First-principles data

We ran r2SCAN on Ta [Im-3m] (at 4.5 GPa) and found that its dimensionless electron–phonon coupling λ_el-ph is 0.983 and its electron mean free path at 300 K is 3.592 nm. Experimentally, Ta (Im-3m) at ambient pressure has an electron–phonon coupling constant of 0.65. When Zn4MnO2N3 [P1] is calculated with r2SCAN+rVV10, the density is 5.73 g/cc, the energy above the convex hull of competing phases is 54 meV atom⁻¹ and the cohesive energy per atom is 3.80 eV atom⁻¹. We ran HSE06 on CeLuPaO6 [Cmcm, no. 63] and found that its formation energy from the elements is -3.72 eV atom⁻¹. We ran r2SCAN on CsRbRe2O8 [I-4, no. 82] and found that its density is 4.94 g/cc, its energy above the convex hull of competing phases is 4 meV atom⁻¹ and its cohesive energy per atom is 5.32 eV atom⁻¹. When In3GaS4 [P21/m, no. 11] is calculated with r2SCAN, the weight loss as sulfur in the first decomposition step is 17.7 %. When L12 AlCu3 [Pm-3m, no. 221] is calculated with PBE+D3, the mean atomic volume is 12.0 Å^3/atom. We ran PBE on rutile-type RuO2 and found that its mean atomic volume is 10.6 Å^3/atom. In experiments on RuO2 (P42/mnm), the volume is 10.46 Å³/atom (diffraction). We ran LDA on K2ZnSiO4 [I-4, no. 82] and found that its density is 3.59 g/cc. We ran LDA on D022 VAl3 (at 6 GPa) and found that its average electron speed at the Fermi level is 2.221 10⁵ m/s. We ran r2SCAN on Ba2YCuO4 [P4/mmm, no. 123] and found that its density is 5.31 g/cc and its cohesive energy per atom is 5.64 eV atom⁻¹. When wurtzite InN [P63mc] (+1.2% biaxial strain in the (0001) plane) is calculated with PBEsol, the Debye temperature from elastic wave velocities is 375.8 K. Experimentally, unstrained InN (wurtzite, P63mc) has a Debye temperature of 660 K (calorimetric, calorimetry). When herbertsmithite (Cu3Zn(OH)6Cl2) is calculated with r2SCAN+rVV10, the computed direct band gap is 1.28 eV.